Computed values

intermetallic Ca4Pt3 [No. 166] | DFT (r2SCAN) | Fermi-level density of states g(E_F) in the presence of SOC: 0.31 per eV per atom | cohesive energy including spin-orbit coupling: 4.24 eV per atom
ordered PtNbMo0.5W0.5S6 [No. 5] | PBEsol+DMFT | largest paramagnetic-state d-shell local moment at long times: 0.313 Bohr magnetons | largest unscreened (instantaneous) d-shell local moment: 1.770 Bohr magnetons | quasiparticle mass enhancement 1/Z: 1.078
AlPSe [No. 11] | r2SCAN+rVV10 shifted to the HSE06 gap | refractive index for 589 nm light polarised at an angle of 10° to the a-axis: 2.43 | n at 589 nm along the indicatrix axis 27° from the crystallographic c axis: 2.61 | b-axis refractive index at 589 nm: 2.79
intermetallic SrPdCd2 [No. 63] | DFT (r2SCAN) | atomic volume: 24 Å^3/atom
Ti2Pd2In [P4/mbm] | DFT (r2SCAN) | net magnetization: 0.020 T | spin polarization ratio at the Fermi level: 19 %
Ca2Ti6O11N2 [No. 8] | DFT (r2SCAN) | theoretical bandgap: 2.7 eV
CoP [Pnma] | r2SCAN + spin-orbit coupling | spin-only saturation magnetization μ₀M_s: 0.15 T
lithium praseodymium oxide (LiPrO2) [No. 14], Fe-on-Li substitution, in the growth that favours it most | r2SCAN with HSE06 band edges (remark: further charges may be stable) | formation energy with the Fermi level at midgap: 0.75 eV
magnesium iridium arsenide (MgIrAs) [No. 189] | DFT (r2SCAN) | g(E_F): 0.22 per eV per atom
nickel silicide (NiSi) [No. 12] | DFT (r2SCAN) | elastic Debye temperature θ_D: 575.7 K; vs measured: NiSi (Pnma): Debye temperature = 497 K (single crystal, calorimetric, T^3 term of the low-temperature specific heat)
K4Nb8SiO18(PO4)4 [No. 115] | DFT (r2SCAN) | 3p-projected electron count per P site in the occupied bands: 1.0 | VBM-referenced center of mass of the occupied P 3p partial DOS: -5.74 eV | 2p-projected electron count per O site in the occupied bands: 4.9 | VBM-referenced center of mass of the occupied O 2p partial DOS: -2.86 eV
CsY(SO4)2 [No. 147] | hybrid DFT (HSE06) | theoretical direct band gap: 7.64 eV | theoretical E_gap with SO coupling: 7.60 eV
indium rhodium fluoride (InRhF6) [No. 148] | mBEEF | theoretical bandgap: 2.4 eV
ordered ZnTe0.75Se0.25 [No. 215], negative charge carriers (e⁻) | HSE06 + spin-orbit coupling | (S²σ/τ)_max at T = 300 K subject to abs(S) ≥ 100 μV/K: 2.9 ×10¹⁰ W/(m K² s)
lead titanium niobium oxide (Pb2TiNbO6) [No. 123], +1% biaxial strain in the (001) plane | CHGNet 0.3.0 (machine-learned potential) | lowest zone-center optical phonon frequency (negative if imaginary): -109.5 cm-1
RaGaAtO6 [P312] | hybrid DFT (HSE06) | theoretical direct band gap: 2.69 eV | theoretical E_gap with SO coupling: 2.54 eV | theoretical smallest direct gap including spin–orbit coupling (SOC): 2.66 eV
ordered GeTe0.5S1.5 [No. 5] | HSE06+BSE | binding energy E_b of the lowest-energy direct exciton: 0.377 eV
scandium molybdenum silicide (Sc2Mo3Si4) [No. 62], negative charge carriers (e⁻) | r2SCAN + spin-orbit coupling (remark: The undoped crystal's own electrons and holes change the coefficient by 10 μV/K or more up to 10²¹ per cm³ at 300 K, up to 10²¹ at 600 K and up to 10²¹ at 900 K, and the second set's often at heavier doping and lower temperature too. Those values, of which some even have their sign reversed, hang on the overlap, and on giving electrons and holes the same relaxation time. HSE06 gives these bands no gap) | thermoelectric power at 900 K and a carrier density of 1e+18 cm⁻³: -14 μV K⁻¹ | thermoelectric power at 900 K and a carrier density of 1e+19 cm⁻³: -15 μV K⁻¹ | thermoelectric power at 900 K and a carrier density of 1e+20 cm⁻³: -18 μV K⁻¹ | thermoelectric power at 900 K and a carrier density of 1e+21 cm⁻³: -44 μV K⁻¹
CuZn2(AsO4)2 [P-1] | DFT (r2SCAN) | electron density-of-states effective mass: 15 m_e | effective density of states in the conduction band at 300 K: 1.4e+21 cm^-3 | energy of the next same-spin conduction band above the lowest conduction band: 1.48 eV | effective hole mass: 7.4 m_e | m_h* (DOS): 9.8 m_e | valence-band effective DOS at 300 K: 7.7e+20 cm^-3
YOF [Pnma], at 600 K | DFT (r2SCAN) | κ_L: 4.1 W/(m K) | k_L (no isotope scattering): 4.1 W/(m K) | lattice thermal conductivity including grain-boundary scattering (100 nm grains): 3.5 W/(m K) | lattice component of thermal diffusivity: 1.4 mm²/s | volumetric heat capacity at constant volume: 2.87 MJ/(m³ K) | specific-heat-weighted anharmonic phonon linewidth in percent of frequency: 4.8
ZrP2O7 [No. 58], (001) slab, 10.9 Å film | DFT-PBEsol | γ_surf: 1.1 J/m^2
ScSb3Se4Te2 [No. 6], 2D sheet, 1 layer | DFT (LDA) (remark: doubtful) | surface ionization potential: 4.9 eV
TixZr1−xS3 (x = 0.733) [No. 11], randomly mixed alloy | hybrid DFT (HSE06) | E_c(k ≈ (0.22, 0, −0.02)) − E_VBM: 1.58 eV | E_g to the CB edge at the BZ-boundary k-point (0.5, 0, −0.5): 1.63 eV | E_g to the CB edge at the BZ-boundary k-point (0.5, 0, 0): 1.71 eV
SrMg4ZnIn2 [R-3m] | DFT (r2SCAN) | reflectance at a wavelength of 450 nm: 80 % | reflectance at a wavelength of 550 nm: 78 % | reflectance at a wavelength of 633 nm: 75 % | reflectance at a wavelength of 650 nm: 76 %
Y4Co3IO14 [No. 166] | r2SCAN+U | density: 5.71 g/cm3 | decomposition energy (negative if stable): 74 meV atom⁻¹
copper cobalt oxide (Cu2CoO3) [No. 59] | hybrid DFT (HSE06) | theoretical bandgap: 3.2 eV; vs measured: Cu2CoO3 (Pmmn): band gap = 1.34 eV (nanostructure, diffuse reflectance)
MoZn7 [Fm-3m] | DFT (r2SCAN) | first moment of the normalized molybdenum partial phonon density of states: 180 cm-1 | first moment of the normalized zinc partial phonon density of states: 136 cm-1
intermetallic Nb6FeIr [No. 200] | DFT (r2SCAN) | single-crystal elastic constant C11: 387 GPa | single-crystal elastic constant C12: 112 GPa | single-crystal elastic constant C44: 67.2 GPa
C2H20CuLi2N6O22P6 [No. 2] | r2SCAN+rVV10 | heat of formation: -1.4 eV per atom
calcium copper titanium oxide (CaCu3Ti4O12) [No. 204] | DFT (r2SCAN) | highest O NQR frequency: 0.566 MHz
magnesium tin arsenide (MgSn2As2) [No. 166] | AM05 | incompressibility: 52 GPa
barium strontium bismuth nitride (BaSr2BiN) [No. 123] | r2SCAN+rVV10 | Sr quadrupolar coupling constant C_Q (absolute value): 148 MHz | highest Sr NQR frequency: 24.7 MHz | EFG tensor eigenvalue V_zz for Bi: 20.0 ×10²¹ V/m² | asymmetry parameter of the electric field gradient at Bi: 0.00 | Bi quadrupolar coupling constant C_Q (absolute value): 204 MHz | highest Bi NQR frequency: 34.0 MHz